First-principles data

| Crystal | Symmetry | experiment | Theory | Remark | Atomic volume [Å³/atom] |
|---|---|---|---|---|---|
| UO$_2$ | Fm$\bar{3}$m, no. 225 | volume = 13.63 Å³/atom (diffraction) | DFT-LDA | - | 12.5 |
| NiCo$_5$Pd$_2$Ge$_4$ | Fmm2, no. 42 | - | r2SCAN meta-GGA | doubtful | 13.1 |
| In2GaNAs2 | Imm2 | - | PET-OMAD-S (machine-learned potential) | - | 21.4 |
| ZrPd2Cd | Fm-3m | - | r2SCAN meta-GGA | - | 17.6 |